Simulation summary

| Compound | Symmetry | observed | Functional | Remark | ΔEf [eV atom⁻¹] |
|---|---|---|---|---|---|
| In3SeS | P2/m, no. 10 | - | PBEsol | - | -0.38 |
| half-Heusler MgCuSn | - | - | r2SCAN+rVV10 | - | -0.20 |
| K3Sc2SbTe6 | C2/m, no. 12 | - | r2SCAN+rVV10 | - | -1.20 |
| Au2Cu2SnSb | I4mm, no. 107 | - | MS1 | - | -0.13 |
| La2Mg3SiP6 | Pnma | - | r2SCAN | - | -1.03 |
| TlCdRhI6 | P312, no. 149 | - | PET-MAD-S 1.6 (machine-learned potential) | - | -0.67 |
| Ca13Zn2 | P-1, no. 2 | - | r2SCAN | - | -0.03 |
| HfZr14Nb | Amm2 | - | r2SCAN | - | 0.05 |
| CoW31N48 | Cm, no. 8 | - | r2SCAN | - | -0.51 |
| α-MnAs | P63/mmc | formation enthalpy = -14 kcal/mol (298 K) | vdW-DF3-opt2 | - | -0.23 |
| RbTa(AsO4)2 | C2/m | - | r2SCAN | - | -2.00 |
| Ni3TeO6 (nickel orthotellurate) | R3, no. 146 | formation enthalpy = -1265 kJ/mol (powder, 298 K, transpiration vapour pressure) | r2SCAN+U, corrected for spin-orbit coupling | - | -1.26 |
| SrCaBi2B2S8 | Cm, no. 8 | - | LDA | doubtful: it includes the strain energy of another functional's geometry | -0.95 |
| Mg3TeSe2 | Cmc21, no. 36 | - | r2SCAN | - | -1.33 |
| Cu3Ag | Pmmn, no. 59 | - | r2SCAN | - | 0.09 |
| Y3Ni2 | R-3, no. 148 | - | r2SCAN | - | -0.28 |
| Hf3Cu4Ga4 | Immm, no. 71 | - | r2SCAN | - | -0.41 |
| LiScNiPb | F-43m, no. 216 | - | WC | - | -0.42 |
| CaLa2HfO6 | P-6m2, no. 187 | - | LDA | - | -3.50 |
| InAsO4 | I41/amd | InAsO4 (phase not stated): formation enthalpy = -233.8 kcal/mol (298 K) | r2SCAN | - | -1.56 |
| MgZr2Co2 | P4/mbm, no. 127 | - | r2SCAN | - | -0.14 |
| CaIn2Te4 | I-4 | - | r2SCAN+rVV10 | - | -0.76 |
| monoclinic europium phosphate | - | formation enthalpy = -1870 kJ/mol (powder, 298 K, oxide melt solution calorimetry) | r2SCAN | - | -2.98 |
| PtTi4Al5 | P4/m, no. 83 | - | PBEsol | - | -0.48 |
| Ti4Nb2Bi | C2 | - | r2SCAN | - | -0.05 |
| DyFeO3 orthoferrite | - | formation enthalpy = -1370 kJ/mol (298.15 K, solid-state electrochemical cells and DSC) | RPBE | - | -2.27 |
| Y2Pd3Al | P63/mmc | - | r2SCAN | - | -0.90 |
| InBNAs | R3m, no. 160 | - | WC | doubtful: it includes the strain energy of another functional's geometry | -0.12 |
| Ba2Au5Sb3 | Ibam, no. 72 | - | r2SCAN+rVV10 | - | -0.62 |
| GeNbSbO5 | P21, no. 4 | - | r2SCAN+rVV10 | - | -2.05 |
| C6H15F4NS | P-1, no. 2 | - | r2SCAN+rVV10 | - | -0.48 |
| TaMn2 Laves phase | - | formation enthalpy = -43 kJ/mol (by direct synthesis calorimetry) | revTPSS | - | -0.25 |